{"formula": "Zn3S2Se", "sg": "P3m1", "case": "-1.2% biaxial strain in the (11-20) plane", "xc": "PBE+D3(BJ)", "hole eff. mass (directional harmonic avg.) [m₀]": 0.333, "strain energy per atom [meV atom⁻¹]": 2.536, "half-trace of the in-plane stress tensor (compression negative) [GPa]": -1.671}
{"formula": "tetragonal RbFeBr4 (rubidium iron bromide)", "sg": "#123", "xc": "GGA-PBEsol", "remark": "doubtful: the gap is so narrow that the bands may be inverted", "hole eff. mass (directional harmonic avg.) [m₀]": 0.465}
{"formula": "LuC8", "sg": "P6/mmm", "xc": "r²SCAN", "volume [Å^3/atom]": 10.0}
{"formula": "tetragonal NaMgN (sodium magnesium nitride)", "sg": "#129", "xc": "r2SCAN+rVV10 with independent particles and r2SCAN+rVV10's gap", "ion-clamped dielectric constant within the independent-particle approximation (IPA)": 5.02, "spread of the absorption onset energy E_onset between polarisations [eV]": 0.83}
{"formula": "RbHgBr", "sg": "P4/nmm", "xc": "HSE", "calculated direct band gap [eV]": 4.30, "density [g/cm^3]": 3.60}
{"formula": "Ba2PdTe", "sg": "R-3m", "xc": "HSE", "calculated direct band gap [eV]": 1.10}
{"formula": "ScNbS4", "sg": "P2/m", "case": "sheet, 2 layers", "xc": "PBE+D3(BJ)", "cleavage energy Ecl [J/m2]": 0.51}
{"formula": "orthorhombic ZnGeN2", "sg": "Pna21", "xc": "G0W0 from r2SCAN", "minimum direct G0W0 band gap (r2SCAN starting point) [eV]": 3.45, "ΔEg (direct minus fundamental, G0W0 from r²SCAN) [eV]": 0.00, "measured": "band gap 3.42 eV (powder)"}
{"formula": "orthorhombic VCrB4 (vanadium chromium boride)", "sg": "#71", "xc": "r²SCAN", "E_f [eV per atom]": -0.55}
{"formula": "Sc3AlN", "sg": "Pm-3m", "xc": "phonons alone in r2SCAN, at 300 K", "electron MFP at room temperature from r²SCAN [nm]": 8.8}
{"formula": "Mo2S3Se", "sg": "P21/m", "case": "sheet, 1 layer", "xc": "r2SCAN+D3(BJ)", "cleavage energy Ecl [J/m2]": 0.44}
{"formula": "tetragonal SrWSe4 (strontium tungsten selenide)", "sg": "#88", "xc": "r2SCAN+rVV10", "hole eff. mass (directional harmonic avg.) [m₀]": 0.985}
{"formula": "trigonal ThBe2H2 (thorium beryllium hydride)", "sg": "#164", "xc": "r²SCAN", "ρ(300 K) [μΩ cm]": 21.2}
{"formula": "cubic Fe-Co compound FeCo3", "sg": "#221", "xc": "optB88-vdW", "net magnetic moment μ [Bohr magnetons per atom]": 1.80}
{"formula": "monoclinic FeBr2Cl", "sg": "#15", "xc": "r2SCAN+U+rVV10", "net magnetic moment μ [Bohr magnetons per atom]": 0.00}
{"formula": "trigonal MgAl2Te4 (magnesium aluminum telluride)", "sg": "#156", "xc": "vdW-DF3-opt2", "volume [Å^3/atom]": 30.9}
{"formula": "BiTiO3", "sg": "R3m", "xc": "MACE-MPA-0 (machine-learned potential)", "second-order elastic constant C44 [GPa]": 45.34, "Voigt-Reuss-Hill Poisson ratio ν_VRH": 0.308, "longitudinal wave velocity of the polycrystalline aggregate [km/s]": 4.700, "transverse sound velocity vt of the polycrystalline aggregate [km/s]": 2.474, "Debye temperature (elastic) [K]": 349.2}
{"formula": "orthorhombic bismuth thiobromide", "sg": "#62", "xc": "r2SCAN+rVV10", "E_f [eV per atom]": -0.64, "measured": "formation enthalpy -168.2 kJ/mol (powder, 298 K, decomposition pressure measurements)"}
{"formula": "tetragonal Mn8FeGe (manganese iron germanide)", "sg": "#129", "xc": "r²SCAN", "net magnetic moment μ [Bohr magnetons per atom]": 0.91}
{"formula": "SiPCl", "sg": "P3m1", "xc": "r2SCAN+D4", "density [g/cm^3]": 2.31, "formation energy with respect to competing phases [meV atom⁻¹]": 23}
{"formula": "InSn2Cl5", "sg": "I4/mcm", "xc": "r2SCAN+rVV10 with independent particles and HSE06's gap", "ion-clamped dielectric constant within the independent-particle approximation (IPA)": 5.03, "Abbe's number": 13.5, "spread of the absorption onset energy E_onset between polarisations [eV]": 0.09, "optical absorption coefficient α at 589 nm [per μm]": 0.00}
{"formula": "tetragonal CrReB (chromium rhenium boride)", "sg": "#127", "xc": "r²SCAN", "E_f [eV per atom]": -0.29}
{"formula": "trigonal LiMnSe2 (lithium manganese selenide)", "sg": "#164", "xc": "r²SCAN", "remark": "the magnetic order is undecided", "site magnetic moment (max.) [μB]": 3.97, "volume magnetization μ0M [T]": 0.61, "magnitude of the spin polarisation P at the Fermi energy [%]": 100, "energy change from FM to the most stable non-FM ordering [meV per magnetic atom]": 0.0}
{"formula": "monoclinic Cs4PdHgSb2 (cesium palladium mercury antimonide)", "sg": "#12", "xc": "r²SCAN", "density [g/cm^3]": 5.29, "formation energy with respect to competing phases [meV atom⁻¹]": 11, "cohesive energy (E_coh) [eV per atom]": 2.09}
{"formula": "tetragonal LiCdIn2P3 (lithium cadmium indium phosphide)", "sg": "#119", "xc": "r²SCAN", "density [g/cm^3]": 4.60, "cohesive energy (E_coh) [eV per atom]": 2.93}
{"formula": "tetragonal Na2PdH4 (sodium palladium hydride)", "sg": "#139", "case": "temperature: 600, bands: hse06, doping: 21", "xc": "Boltzmann transport at a constant relaxation time (r2SCAN's bands fitted to HSE06's, with spin-orbit coupling)", "Seebeck coefficient at 600 K and a hole concentration of 10²¹ cm⁻³ in the constant relaxation time approximation [μV/K]": 215, "hole conductivity effective mass at p = 10²¹ cm⁻³ and 600 K [m₀]": 2.82, "hole complexity factor at 600 K and p = 10²¹ cm⁻³": 2.7, "p-type PF_max (600 K, τ = 10 fs) [μW/(cm K²)]": 45.9, "doping-optimized p-type power factor along the most favorable axis at 600 K for a 10 fs scattering time [μW/(cm K²)]": 79.3, "p-type power factor anisotropy at 600 K (best-axis peak over worst-axis value at the same doping)": 2.5}
{"formula": "MgMo6S8", "sg": "R-3", "case": "(10-11) surface", "xc": "r²SCAN", "γ_surf [J/m2]": 0.40}
{"formula": "tetragonal AlV2O4 (aluminum vanadium oxide)", "sg": "#141", "case": "double counting: following, kelvin: 600", "xc": "PBEsol+DMFT at 600 K, paramagnetic", "Eg (DMFT, paramagnetic) [eV]": 0.0, "m*/m_band (DMFT)": 5.9, "Sommerfeld constant per formula unit calculated within DMFT [mJ/(mol K²)]": 79.8, "largest PM-state long-lived site magnetic moment along one axis calculated with DMFT [μB]": 2.2, "max. local √⟨m_z²⟩ (DMFT) [μB]": 2.48}
{"formula": "2H-LiNbS2", "sg": "#194", "xc": "r2SCAN, quasi-harmonic to first order", "direction-averaged linear expansion coefficient αL(300 K) computed with the r2SCAN functional [ppm/°C]": 12.7, "r2SCAN average linear TEC in the range 300–1000 K [ppm/°C]": 14.1, "r2SCAN Grüneisen parameter γ at room temperature": 1.39}
{"formula": "monoclinic Hf(SO3)2", "sg": "#14", "xc": "HSE", "calculated bandgap [eV]": 5.48}
{"formula": "Eu2Pd4As3", "sg": "I-4m2", "xc": "r²SCAN", "volume [Å^3/atom]": 20.2}
{"formula": "monoclinic Au3PO4", "sg": "#15", "xc": "r²SCAN", "volume [Å^3/atom]": 15.9}